First-principles data

Formula	Symmetry	Method	Remark	Result	experiment
Pt6SnSb	#123	DFT (r2SCAN)	-	hull distance 81 meV per atom; cohesive energy Ec 5.23 eV atom⁻¹; D(EF) 0.38 per eV per atom; unenhanced Sommerfeld coefficient γ 7.20 mJ/(mol K²); mass density 17.77 g/cc; ΔHf (incl. SOC) -0.210 eV atom⁻¹	-
alpha-PbO2-type calcium chloride (CaCl2)	-	DFT (PBEsol)	-	frequency of the lowest Γ-point optical mode (negative values denote imaginary frequencies) 42.92 cm⁻¹; Grüneisen γ(300 K) 0.830; isobaric heat capacity at 300 K 71.58 J/(mol K); standard entropy at 298.15 K 110.13 J/(mol K)	CaCl2 (Pnnm): heat capacity = 72.9 J/(mol K) (298.15 K, evaluated compilation), standard entropy = 108.4 J/(mol K) (298.15 K, evaluated compilation)
melt-quenched amorphous Ga23Ge10Se54S13	-	r2SCAN+rVV10	a learned potential made the glass	vibrational entropy (300 K) 4.47 k_B per atom; zero-point vibrational energy 30.9 meV per atom	-
Ba5P2O2	#46	r2SCAN+rVV10	-	Cv(50 K) 95.4 J/(mol K); Cv(100 K) 157.5 J/(mol K); Cv(200 K) 199.8 J/(mol K); Cv(298 K) 212.4 J/(mol K); Cv(600 K) 221.4 J/(mol K); Cv(1000 K) 223.2 J/(mol K)	-
Pt2VGa	#123	DFT (r2SCAN)	-	hull distance 70 meV per atom; cohesive energy Ec 5.34 eV atom⁻¹; D(EF) 0.34 per eV per atom; unenhanced Sommerfeld coefficient γ 3.24 mJ/(mol K²); mass density 14.51 g/cc; ΔHf (incl. SOC) -0.599 eV atom⁻¹	-
TiTa3Mo	#8	DFT (r2SCAN)	-	hull distance 60 meV per atom; cohesive energy Ec 6.88 eV atom⁻¹; D(EF) 1.02 per eV per atom; unenhanced Sommerfeld coefficient γ 11.95 mJ/(mol K²); mass density 13.2 g/cc; ΔHf (incl. SOC) -0.044 eV atom⁻¹	-
BiFe(BO3)2	#148	harmonic phonons (r2SCAN+U, with PBEsol+U's Born charges)	-	first phononic bandgap edge ratio f_upper/f_lower from r2SCAN+U (1 when there is no gap) 1.28; zero-point energy (r2SCAN+U) 92.6 meV per atom; S_vib (298 K, r2SCAN+U) 173 J/(mol K); harmonic lattice specific heat at T = 298 K at the r²SCAN+U level 163 J/(mol K)	-
Mo2CoBe3	#194	r2SCAN, harmonic, at constant volume	-	r2SCAN harmonic phonon heat capacity at 298 K 115.2 J/(mol K)	-